First-principles data

DFT-r2SCAN run on GaZrO4 (space group C2/m) finished: density = 5.03 g/cc, decomposition energy ΔE_d (compound minus competing phases) = 110 meV/atom, cohesive energy = 5.95 eV/atom
PBEsol+DMFT at 600 K with a fixed double counting, paramagnetic run on FeCoRu2As8 (space group P2/m), double counting: fixed, bands: pbesol, kelvin: 600 finished: gap in the paramagnetic DMFT spectral function = 0.0 eV, DMFT quasiparticle mass enhancement m*/m_b = 2.12, γ_DMFT per f.u. = 30.4 mJ/(mol K²), max. long-lived local moment m_z (DMFT, PM phase) = 0.58 Bohr magnetons, largest single-axis instantaneous local moment from dynamical mean-field theory = 1.69 Bohr magnetons
DFT (LDA) run on Si3GeSn2 (space group P3m1) finished: Θ_D (elastic) = 366.2 K
r2SCAN+rVV10 run on In2(O2)F6 (space group Fmmm) finished: indium 5s occupation number per atom = 0.4, normalized first moment of the occupied In 5s projected density of states about the VBM = -6.57 eV, indium 5p occupation number per atom = 0.5, normalized first moment of the occupied In 5p projected density of states about the VBM = -4.86 eV, oxygen 2p occupation number per atom = 3.7, normalized first moment of the occupied O 2p projected density of states about the VBM = -4.49 eV
r2SCAN+rVV10 with HSE06 band edges run on RhTe2 contact to ML ZrS2 (remark: this method failed a lab check: a barrier's change between two contacts, against spectra) finished: barrier height Φ_Bn = 0.316 eV, barrier height Φ_Bp = 1.67 eV
DFT-r2SCAN run on Ca2ScPaS6 (space group P2_1/c) finished: formation energy = -2.14 eV/atom
DFT-r2SCAN run on AuZn3 (space group P6_3/mmc), (10-13) surface plane finished: work function Φ = 4.40 eV
DFT-HSE06 run on Na2CdSe2 (space group P3m1), on the lattice of Na2CdS2 finished: calculated band-gap energy = 1.72 eV
DFT-r2SCAN run on Mn3Co3Ga2 (space group R3m), (11-20) surface plane finished: E_surf = 2.01 J m⁻²
DFT-r2SCAN run on TiPt (space group Cmcm) finished: unscreened Drude plasma frequency ħω_p = 3.07 eV, lowest of the three principal unscreened plasma energies = 1.76 eV, lowest plasmon energy ħω_pl = 11.16 eV, solar absorptance α_s (opaque) = 43 %, fraction of daylight transmitted by a 10-nm-thick film = 22 %, width of the photon-energy range with hyperbolic dispersion = 0.00 eV
DFT-r2SCAN run on Rb2Pd3S4 (space group Fddd), at a temperature of 300 K finished: v_median of heat carriers along the axis of largest κ = 1.5 km/s, median phonon lifetime (heat-carrying modes, κ_max direction) = 4.9 ps
r2SCAN+rVV10 run on stannite Cu2MnGeTe4 finished: root-mean-square displacement of tellurium along the c axis at 298 K = 0.112 angstrom, r.m.s. amplitude of thermal vibration of Te transverse to the c-axis at T = 298 K = 0.112 angstrom
DFT-r2SCAN run on Co2NiGa (space group Cmcm) finished: formation energy = -0.12 eV/atom
DFT-r2SCAN run on thiospinel CoRh2S4 (space group Fd-3m) finished: average volume per atom = 16.9 A^3/atom
DFT-r2SCAN run on Cu2CdSiS2Te2 (space group C2), -2% uniaxial deformation along [001] finished: lowest Γ-point phonon frequency excluding acoustic modes (imaginary reported as negative) = 52.56 cm^-1
DFT-r2SCAN run on Zr3Co2Ir (space group Cmmm) finished: local magnetic moment on Co = 1.63 Bohr magnetons, local magnetic moment on Ir = 0.17 Bohr magnetons
r2SCAN with HSE06 band edges run on Sn2O(SO4) (tin(II) oxysulfate) (space group P-42_1c), Li_i, growth conditions giving the lowest defect formation energy finished: formation energy at the VBM for charge state +1 = -0.77 eV
r2SCAN+rVV10 run on RbBBr3 (space group Pnnm) finished: average atomic basin volume of rubidium from Bader analysis = 28.2 Å3, average atomic basin volume of boron from Bader analysis = 5.7 Å3, average atomic basin volume of bromine from Bader analysis = 35.8 Å3
r2SCAN+D3(BJ)-ATM run on YAlO3 (yttrium orthoaluminate) (space group Imma) finished: maximum zone-centre phonon frequency ω_max of the modelled cell = 784.8 cm^-1
r2SCAN+rVV10 run on WTe3O9 (space group P31c) finished: magnetization M = 0.00 μ_B/atom
DFT-r2SCAN run on TaZrWMo (space group P4mm) finished: average volume per atom = 17.7 A^3/atom
r2SCAN+U run on CaNi2O3(O2) (space group Pmmn) finished: square root of the a-axis mean-square displacement of Ca at 298 K = 0.073 angstrom, rms vibrational amplitude of Ca in the b direction at 298 K = 0.126 angstrom, root-mean-square displacement of calcium along the c axis at 298 K = 0.092 angstrom, square root of the a-axis mean-square displacement of Ni at 298 K = 0.066 angstrom, rms vibrational amplitude of Ni in the b direction at 298 K = 0.065 angstrom, root-mean-square displacement of nickel along the c axis at 298 K = 0.081 angstrom
DFT-HSE06 run on V3Ta2Al (space group P4/mmm) finished: formation energy = -0.09 eV/atom
DFT-r2SCAN run on Au2CuAl (space group Cmmm), on the lattice of Pd2CuAl finished: DOS within ~0.2 eV of E_F = 0.239 states/eV per atom, Fermi velocity averaged over the Fermi surface = 11.51 10⁵ m/s, Drude ħω_p (rms average over x, y and z) = 8.430 eV, direction-averaged ρλ = 8.615 10⁻¹⁶ Ω m²
HSEsol run on BaMnF4 (barium manganese fluoride) (space group Cmc2_1) finished: calculated band-gap energy = 5.07 eV
DFT-r2SCAN run on YMnAl (space group Imma) finished: calculated band-gap energy = 0.00 eV
DFT-HSE06 run on Fe4O2(O3)(AsO4)3(O2)2 (space group Cmm2) finished: magnitude of the largest Fe magnetic moment within atomic spheres = 3.88 Bohr magnetons, magnitude of the largest O magnetic moment within atomic spheres = 0.59 Bohr magnetons
DFT-r2SCAN run on PdAu2Ge4 (space group P2/m) finished: average atomic basin volume of palladium from Bader analysis = 19.1 Å3, average atomic basin volume of gold from Bader analysis = 23.8 Å3, average atomic basin volume of germanium from Bader analysis = 17.9 Å3
DFT-r2SCAN run on MgAu4Zn2Al (space group R-3m) finished: imaginary part of the interband dielectric function at 0.5 eV = 33, imaginary part of the interband dielectric function at 0.75 eV = 24, imaginary part of the interband dielectric function at 1 eV = 22, imaginary part of the interband dielectric function at 1.25 eV = 23, imaginary part of the interband dielectric function at 1.5 eV = 23, imaginary part of the interband dielectric function at 2 eV = 23
DFT-r2SCAN run on SrPt3In3 (space group P6_3/m) finished: V_zz(Sr) = 3.22 ×10²¹ V/m², η of the EFG at Sr = 0.00, Sr quadrupolar coupling magnitude = 23.7 MHz, highest ν_NQR(Sr) = 3.95 MHz, V_zz(In) = 18.8 ×10²¹ V/m², η of the EFG at In = 0.43
DFT-HSE06 run on double perovskite tricalcium tungstate, +0.5% (100) biaxial strain finished: calculated band-gap energy = 4.72 eV; vs lab value: unstrained Ca3WO6 (P21/c): band gap = 3.6 eV (powder, diffuse reflectance)
r2SCAN+D3(BJ) run on SrCu3O4 (space group Cmmm), Sr_Cu (q = 0) (site 2 of 2), 32-site supercell (remark: doubtful) finished: net spin magnetic moment per cell = 3 Bohr magnetons, max. atomic spin moment m_s = 0.586 Bohr magnetons